DFT results

crystal & space group & case & measured & method & remark & result \\
\hline
Zr$_{3}$Ti$_{3}$Sn$_{2}$Si & P$\bar{6}$2m & - & - & DFT-r2SCAN & - & E$_{hull}$ 0.0 meV/atom; cohesive energy (E$_{coh}$) 5.38 eV/atom; electronic DOS g(E$_{F}$) 0.53 per eV per atom; Sommerfeld constant without mass enhancement 11.34 mJ/(mol K²); density 6.36 g/cm³; formation energy E$_{f}$ calculated with spin–orbit coupling (SOC) -0.675 eV/atom \\
amorphous zirconium silicon oxide (Si/(Zr+Si) = 0.27) & - & - & - & r2SCAN+rVV10 & a learned potential made the glass & vibrational entropy S$_{vib}$ at 300 K 2.09 k_B per atom; ZPE 77.9 meV/atom \\
Ba2ScGaO5 & Imma & - & - & DFT-r2SCAN & - & constant-volume heat capacity at 50 K 39.6 J/(mol K); constant-volume heat capacity at 100 K 95.4 J/(mol K); constant-volume heat capacity at 200 K 158.4 J/(mol K); constant-volume heat capacity at 298 K 186.3 J/(mol K); constant-volume heat capacity at 600 K 212.4 J/(mol K); constant-volume heat capacity at 1000 K 219.6 J/(mol K) \\
VWGeSi$_{3}$ & P4mm & - & - & PBEsol+DMFT & - & Sommerfeld constant 5.046 mJ/(mol K²) \\
Pd12PtZn3 & P4/mmm & - & - & DFT-r2SCAN & - & E$_{hull}$ 31 meV/atom; cohesive energy (E$_{coh}$) 3.96 eV/atom; electronic DOS g(E$_{F}$) 1.24 per eV per atom; Sommerfeld constant without mass enhancement 46.9 mJ/(mol K²); density 11.84 g/cm³; formation energy E$_{f}$ calculated with spin–orbit coupling (SOC) -0.251 eV/atom \\
Sc13Zr3 & Amm2 & - & - & DFT-r2SCAN & - & E$_{hull}$ 73 meV/atom; cohesive energy (E$_{coh}$) 4.27 eV/atom; electronic DOS g(E$_{F}$) 1.00 per eV per atom; Sommerfeld constant without mass enhancement 37.8 mJ/(mol K²); density 3.62 g/cm³ \\
Mn3(BO3)2 & Pnnm & - & - & r2SCAN+U & - & entropy of lattice vibrations at 50 K 10 J/(mol K); entropy of lattice vibrations at 100 K 44 J/(mol K); entropy of lattice vibrations at 200 K 123 J/(mol K); entropy of lattice vibrations at 298 K 189 J/(mol K); entropy of lattice vibrations at 600 K 340 J/(mol K); entropy of lattice vibrations at 1000 K 468 J/(mol K) \\
LiVTiSe$_{4}$ & Cm & - & - & PBEsol+DMFT & - & Sommerfeld constant 39.172 mJ/(mol K²) \\
Pd5AuIn4 & P4/mmm & +3% biaxial strain in the (100) plane & - & PBEsol+DMFT & - & Sommerfeld constant 8.45 mJ/(mol K²) \\
Zr$_{4}$Co$_{2}$In$_{3}$Sn$_{2}$ & P2/m & - & - & DFT-r2SCAN & - & E$_{hull}$ 55 meV/atom; cohesive energy (E$_{coh}$) 4.58 eV/atom; electronic DOS g(E$_{F}$) 0.45 per eV per atom; Sommerfeld constant without mass enhancement 11.7 mJ/(mol K²); density 7.88 g/cm³; formation energy E$_{f}$ calculated with spin–orbit coupling (SOC) -0.405 eV/atom \\
Zr$_{3}$Mn$_{3}$Ge$_{2}$Si & P$\bar{6}$2m & - & - & PBEsol+DMFT & - & Sommerfeld constant 124.47 mJ/(mol K²) \\
ThPt$_{4}$Ge$_{12}$ & Im$\bar{3}$ & - & Sommerfeld coefficient = 35 mJ/(mol K²) (filled skutterudite, polycrystal) & DFT-r2SCAN & - & E$_{hull}$ 17 meV/atom; cohesive energy (E$_{coh}$) 4.82 eV/atom; electronic DOS g(E$_{F}$) 0.41 per eV per atom; Sommerfeld constant without mass enhancement 16.7 mJ/(mol K²); density 9.74 g/cm³; formation energy E$_{f}$ calculated with spin–orbit coupling (SOC) -0.385 eV/atom \\
Ca2CrNbO6 & P21/c & - & - & r2SCAN+U & - & entropy of lattice vibrations at 50 K 6 J/(mol K); entropy of lattice vibrations at 100 K 35 J/(mol K); entropy of lattice vibrations at 200 K 111 J/(mol K); entropy of lattice vibrations at 298 K 180 J/(mol K); entropy of lattice vibrations at 600 K 331 J/(mol K); entropy of lattice vibrations at 1000 K 453 J/(mol K) \\
La3Ni3Sb4 & I-43d & - & - & DFT-r2SCAN & - & E$_{hull}$ 77 meV/atom; cohesive energy (E$_{coh}$) 4.50 eV/atom; electronic DOS g(E$_{F}$) 0.95 per eV per atom; Sommerfeld constant without mass enhancement 22.4 mJ/(mol K²); density 7.69 g/cm³; formation energy E$_{f}$ calculated with spin–orbit coupling (SOC) -0.910 eV/atom \\
Ba$_{2}$Pd$_{6}$BiAs & R$\bar{3}$m & - & - & DFT-r2SCAN & - & E$_{hull}$ 62 meV/atom; cohesive energy (E$_{coh}$) 3.99 eV/atom; electronic DOS g(E$_{F}$) 0.53 per eV per atom; Sommerfeld constant without mass enhancement 12.6 mJ/(mol K²); density 8.40 g/cm³; formation energy E$_{f}$ calculated with spin–orbit coupling (SOC) -0.597 eV/atom \\
amorphous Si–Sb–Te (13 at.% Si, 32 at.% Sb and 55 at.% Te) & - & - & - & r2SCAN+rVV10 & a learned potential made the glass & vibrational entropy S$_{vib}$ at 300 K 5.60 k_B per atom; ZPE 22.5 meV/atom \\
KBi$_{4}$S$_{6}$ & Cmcm & - & - & r2SCAN+rVV10 & - & E$_{hull}$ 49 meV/atom; cohesive energy (E$_{coh}$) 3.26 eV/atom; electronic DOS g(E$_{F}$) 0.16 per eV per atom; Sommerfeld constant without mass enhancement 4.2 mJ/(mol K²); density 6.12 g/cm³; formation energy E$_{f}$ calculated with spin–orbit coupling (SOC) -0.493 eV/atom \\
LaPdSb & F-43m & - & - & DFT-r2SCAN & - & lowest zone-center optical phonon frequency (negative if imaginary) 102.4 1/cm; direction-averaged CLTE at 300 K 12.93 ×10⁻⁶ K⁻¹; Grüneisen constant γ at 300 K 2.112; molar heat capacity at constant pressure and 300 K 74.94 J/(mol K); entropy at 298.15 K 131.34 J/(mol K) \\
MgCoSi & P4/nmm & - & - & DFT-r2SCAN & - & E$_{hull}$ 1 meV/atom; cohesive energy (E$_{coh}$) 4.02 eV/atom; electronic DOS g(E$_{F}$) 0.39 per eV per atom; Sommerfeld constant without mass enhancement 2.79 mJ/(mol K²); density 4.26 g/cm³ \\
Ba$_{3}$Pd$_{3}$Sn$_{2}$ & Pnma & - & - & DFT-r2SCAN & - & E$_{hull}$ 26 meV/atom; cohesive energy (E$_{coh}$) 3.88 eV/atom; electronic DOS g(E$_{F}$) 0.47 per eV per atom; Sommerfeld constant without mass enhancement 8.80 mJ/(mol K²); density 6.68 g/cm³; formation energy E$_{f}$ calculated with spin–orbit coupling (SOC) -0.760 eV/atom \\
YAu$_{2}$Ga$_{2}$ & I4/mmm & - & - & DFT-r2SCAN & - & E$_{hull}$ 29 meV/atom; cohesive energy (E$_{coh}$) 3.97 eV/atom; electronic DOS g(E$_{F}$) 0.41 per eV per atom; Sommerfeld constant without mass enhancement 4.85 mJ/(mol K²); density 10.56 g/cm³; formation energy E$_{f}$ calculated with spin–orbit coupling (SOC) -0.655 eV/atom \\
GaAl$_{3}$N$_{4}$ & Cm & - & - & DFT-r2SCAN & - & volume V at T = 300 K 10.74 Å3/atom; crystal density (300 K) 3.99 g/cm³; B$_{static}$ 207 GPa; bulk modulus B at 0 K 202 GPa; bulk modulus B at 300 K 201 GPa; constant-pressure heat capacity at 300 K 125.6 J/(mol K) \\
Cu$_{6}$Zn$_{3}$Al & P2$_{1}$/m & - & - & DFT-r2SCAN & - & E$_{hull}$ 18 meV/atom; cohesive energy (E$_{coh}$) 3.27 eV/atom; electronic DOS g(E$_{F}$) 0.26 per eV per atom; Sommerfeld constant without mass enhancement 6.1 mJ/(mol K²); density 8.15 g/cm³ \\
LaNiO3 & R-3c & +2.4% uniaxial strain along [1-100], other dimensions held & LaNiO3 (R-3c): Sommerfeld coefficient = 11.7 mJ/(mol K²) (on a single crystal) & PBEsol+DMFT & - & Sommerfeld constant 10.280 mJ/(mol K²) \\